DFT-r2SCAN predicts that the (0001) NaZr4Se5 surface (space group R3m) has a surface energy of 0.7 J/m2. PET-MAD-S 1.6+D3(BJ) (machine-learned potential) predicts that a 2D sheet of MoSTe (space group P-3m1) (1 ML) has a cleavage energy of 0.4 J/m2. r²SCAN+U predicts that LiCo2F6 (space group P42nm) has a volume of 11 Å³/atom. DFT-PBE predicts that 1T-palladium ditelluride has a volume of 25 Å³/atom. In the lab, it shows a volume of 23.90 Å³/atom (113 K, diffraction).